DFT results

r2SCAN, quasi-harmonic to first order, at constant pressure, with the electrons' part, if any gives TcCdB4 [Pbam] a heat capacity at constant pressure at 300 K by r2SCAN of 104.4 J/(mol K). PET-OMat, harmonic (on a structure that the potential relaxed and DFT didn't) predicts that BiCrO3 [Cmcm, No. 63] has a ratio of the lowest phonon gap's upper edge to its lower (1 if there is no gap) by a learned potential of 1, a zero-point energy by a learned potential of 58.5 meV per atom, a vibrational entropy at 298 K by a learned potential of 108.5 J/(mol K) and a harmonic heat capacity at 298 K by a learned potential of 100.5 J/(mol K). DFT-PBEsol predicts that NaTlO2 [R-3m, No. 166] has a lowest optical phonon at the zone centre (negative if imaginary) of 133.7 cm⁻¹, a mean linear thermal expansion coefficient at 300 K of 17.34 10⁻⁶/K, a thermal expansion coefficient across the c axis at 300 K of 13.10 10⁻⁶/K, a thermal expansion coefficient along the c axis at 300 K of 25.84 10⁻⁶/K, a mean Grüneisen parameter at 300 K of 1.568 and a heat capacity at constant pressure at 300 K of 90.00 J/(mol K). PET-OMAD-S (machine-learned potential) gives Li2ZnGe [F-43m, No. 216] a lowest optical phonon at the zone centre (negative if imaginary) of 164.8 cm⁻¹, a mean linear thermal expansion coefficient at 300 K of 27.03 10⁻⁶/K, a mean Grüneisen parameter at 300 K of 1.575, a heat capacity at constant pressure at 300 K of 92.64 J/(mol K) and an entropy at 298.15 K of 114.40 J/(mol K). PBEsol, quasi-harmonic to first order, at constant pressure, with the electrons' part, if any gives BaSi2 [R-3m] a heat capacity at constant pressure at 300 K by PBEsol of 69.9 J/(mol K). PET-OMAD-S (machine-learned potential) gives clausthalite (PbSe) a mean linear thermal expansion coefficient at 300 K of 22.01 10⁻⁶/K, a mean Grüneisen parameter at 300 K of 2.192, a heat capacity at constant pressure at 300 K of 51.36 J/(mol K) and an entropy at 298.15 K of 105.34 J/(mol K). In the lab, PbSe (Fm-3m) shows a linear thermal expansion coefficient of 20 10⁻⁶/K (NaCl type), a Grüneisen parameter of 2 (powder, 298 K, thermodynamic), a heat capacity of 50.2 J/(mol K) and a standard entropy of 102.5 J/(mol K) (298.15 K, evaluated compilation). PET-OMat, quasi-harmonic to first order, at constant pressure, on a structure that the potential relaxed and DFT didn't predicts that TbOs2SiC [Cmcm] has a heat capacity at constant pressure at 300 K by a learned potential of 107.5 J/(mol K). DFT-PBEsol predicts that rock-salt LaTe [Fm-3m, No. 225] has a mean linear thermal expansion coefficient at 300 K of 11.52 10⁻⁶/K, a mean Grüneisen parameter at 300 K of 1.706, a heat capacity at constant pressure at 300 K of 50.60 J/(mol K) and an entropy at 298.15 K of 89.76 J/(mol K). When it is measured, the linear thermal expansion coefficient is 18 10⁻⁶/K (293 to 573 K, X-ray). PBEsol, quasi-harmonic to first order, at constant pressure, with the electrons' part, if any gives filled skutterudite YOs4P12 a heat capacity at constant pressure at 300 K by PBEsol of 366 J/(mol K). PBEsol, harmonic, at constant volume predicts that Cs2HgZnF6 [Fm-3m] has a harmonic heat capacity at 298 K by PBEsol of 233 J/(mol K). PET-MAD, by thermodynamic integration gives C15 ScAl2 a melting point by a universal potential of 1762 K, a heat of fusion by a universal potential of 82.2 kJ/mol and a change of volume on melting by a universal potential of 9.0 %. In experiments on it, the melting point is 1693 K. self-consistent phonons (a learned potential corrected by r2SCAN, on DFT's structure as the potential relaxed it when warm) gives CaZn2N2 [P-3m1, No. 164] (temperature: 300) a vibrational entropy at 300 K by SCPH in a potential corrected to r2SCAN of 112.0 J/(mol K) and a temperature from which it is stable by SCPH in a potential corrected to r2SCAN of 0.0 K. PET-OMAD-S (machine-learned potential) predicts that NaYSe2 [R-3m, No. 166] has an entropy at 298.15 K of 151.32 J/(mol K). PBEsol, harmonic predicts that TbAl2Ge2 [P-3m1] has a vibrational entropy at 298 K by PBEsol of 161.0 J/(mol K), a lowest phonon among the waves that double the cell (negative if imaginary) by PBEsol of 57 cm⁻¹, a highest phonon at Γ without the LO shift by PBEsol of 304 cm⁻¹, a mean phonon frequency by PBEsol of 185 cm⁻¹, a zero-point energy by PBEsol of 34.4 meV per atom and a ratio of the lowest phonon gap's upper edge to its lower (1 if there is no gap) by PBEsol of 1.25. a learned potential, harmonic, on a structure that the potential relaxed and DFT didn't predicts that Mg5ScAl7Si5N18 [P1, No. 1] has a ratio of the lowest phonon gap's upper edge to its lower (1 if there is no gap) by a learned potential of 1, a zero-point energy by a learned potential of 97.8 meV per atom and a vibrational entropy at 298 K by a learned potential of 389 J/(mol K). DFT-PBEsol gives cubic BaF2 [Fm-3m, No. 225] a mean linear thermal expansion coefficient at 300 K of 17.98 10⁻⁶/K, a mean Grüneisen parameter at 300 K of 1.682, a heat capacity at constant pressure at 300 K of 71.64 J/(mol K) and an entropy at 298.15 K of 95.43 J/(mol K). In the lab, it shows a Grüneisen parameter of 1.57 (CaF2 structure, thermodynamic), a heat capacity of 71.1 J/(mol K) (300.7 K) and a standard entropy of 96.4 J/(mol K) (298 K).